Simulation summary

DFT (r2SCAN) gives Hf4In5Al in P4/m, No. 83 a permittivity at 633 nm (ε1) of 5.2 and a permittivity at 633 nm (ε2) of 22.

DFT (r2SCAN) predicts that ZnIn6Sn in C2/m has an absorption of a small sphere in water (400 to 700 nm) of 3.7 μm²/μm³ and an absorption of a small sphere in water (700 to 1350 nm) of 1.3 μm²/μm³.

DFT (r2SCAN) predicts that Cs3Tl(SeO4)2 in P-3m1, No. 164 has an energy above hull of 10 meV/atom, a cohesive energy of 3.67 eV/atom, a density of 4.94 g/cm³ and a formation energy with spin-orbit coupling of -1.373 eV/atom.

DFT (r2SCAN) gives α-Ge3N4 a mean electronic relative permittivity of 4.782, a long-wavelength refractive index (mean over directions) of 2.187 and a birefringence (extraordinary less ordinary index) of -0.010. When Ge3N4 (Fd-3m) is measured, the refractive index is 2.4 (Brillouin scattering combined with laser ultrasonics).

r2SCAN with hybrid band edges predicts that the Ta0.8Al0.2O2.3/GaN insulator-semiconductor interface (remark: a learned potential made the glass; this method failed a lab check: barrier for electrons) has an electron barrier of 1.439 eV.

r2SCAN+rVV10 gives C22H24N4O4Zn in P-1 a shear modulus of 5.9 GPa, a Young's modulus of 15.6 GPa, a Poisson ratio of 0.32, a density of 1.55 g/cm³, a hydrostatic bulk modulus of 11.3 GPa and a universal anisotropy index of 7.8.

hybrid DFT (HSE06) gives Cs2CuNiCl6 in P-3m1 a largest spin moment on one atom of 1.651 μB.

r2SCAN+rVV10 gives FrAtBr2 in R-3m, No. 166 a quadrupole coupling size (Br) of 325 MHz and a highest NQR line (Br) of 163 MHz.

r2SCAN+rVV10 predicts that a KInTe2(110)/Mg3Nb6O11(10-10) junction has a work of separation of 0.55 J/m², a shortest distance across of 2.55 Å and an interface dipole of -1.34 eV.

HSE06 with spin–orbit coupling predicts that hole carriers in ZnBeSi2N4 in I-4, No. 82 has a highest power factor over relaxation time (300 K) of 27 ×10¹⁰ W/(m K² s), a highest power factor over relaxation time (600 K) of 61 ×10¹⁰ W/(m K² s) and a highest power factor over relaxation time (900 K) of 76 ×10¹⁰ W/(m K² s).

DFT (r2SCAN) gives Sr2TaNb4O9 in P4/mmm a shear modulus of 110 GPa and a Young's modulus of 280 GPa.

PET-OMat-S+D3(BJ) (machine-learned potential) gives CdGePAs in I212121, No. 24 a volume of 23.7 Å³/atom.

DFT (r2SCAN) predicts that Sr2YPdO6 in Fm-3m, No. 225 has an energy of formation of -2.33 eV/atom.

r2SCAN+rVV10 shifted to the HSE06 gap gives FrCmSe2 in R-3m, No. 166 a refractive index at long wavelengths of 2.36, an electronic permittivity of 5.58, a refractive index at 589 nm of 2.54, a birefringence at long wavelengths of 0.094, a birefringence at 589 nm of 0.148 and an onset of direct absorption at 1 per μm of 2.74 eV.

DFT (r2SCAN) predicts that Y2Sc3Si4 in P21/c, No. 14 has a field gradient Vzz (Y) of 3.75 ×10²¹ V/m² and a field gradient's asymmetry (Y) of 0.39.

DFT (r2SCAN) predicts that CeInOSe2 in P4/nmm has an electrons per atom (filled shells, Ce 5d) of 1.3, a band centre from the Fermi level (filled shells, Ce 5d) of -4.26 eV, an electrons per atom (filled shells, Ce 4f) of 1.1, a band centre from the Fermi level (filled shells, Ce 4f) of -0.91 eV, an electrons per atom (filled shells, In 5s) of 1.1 and a band centre from the Fermi level (filled shells, In 5s) of -6.16 eV.

hybrid DFT (HSE06) gives Ti on Zr's site next to a vacancy of Zr in monoclinic ZrO2 in P21/c (remark: the host may rearrange around Ti_Zr–v_Zr(0); Ti_Zr–v_Zr can rearrange into a lower defect; shallow levels aren't counted) a highest stable charge of 0 e.

DFT (r2SCAN) predicts that Be5Ge2Si3N10 in I-4, No. 82 has an energy of formation of -1.14 eV/atom.

r2SCAN shifted to the HSE06 gap predicts that Zr2ON2 in P1 has a refractive index at long wavelengths of 2.58, an electronic permittivity of 6.63, a refractive index at 589 nm of 2.71, a birefringence at long wavelengths of 0.033, a birefringence at 589 nm of 0.040 and a Abbe number of 15.

hybrid DFT (HSE06) gives perovskite LuCrO3 a sizes of the largest moments within atomic spheres (Cr) of 2.42 μB. When LuCrO3 (Pnma) is measured, the ordered moment is 2.51 μB (for Cr, 4.2 K).

AK13 predicts that C20H8Se2 in P21/c has a calculated smallest direct gap of 2.161 eV.

r2SCAN+U predicts that FeHfTaO6 in P42nm, No. 102 has an energy above hull of 32 meV/atom, a density of 8.11 g/cm³ and a formation energy with spin-orbit coupling of -2.993 eV/atom.

r2SCAN+U predicts that PbFeO4 in P2/c, No. 13 has a mean electron mass of 1.70 m_e.

DFT (r2SCAN) predicts that ZrTa2N in P4/nmm, No. 129 has a phonon-limited resistivity at 300 K of 33.0 μΩ cm.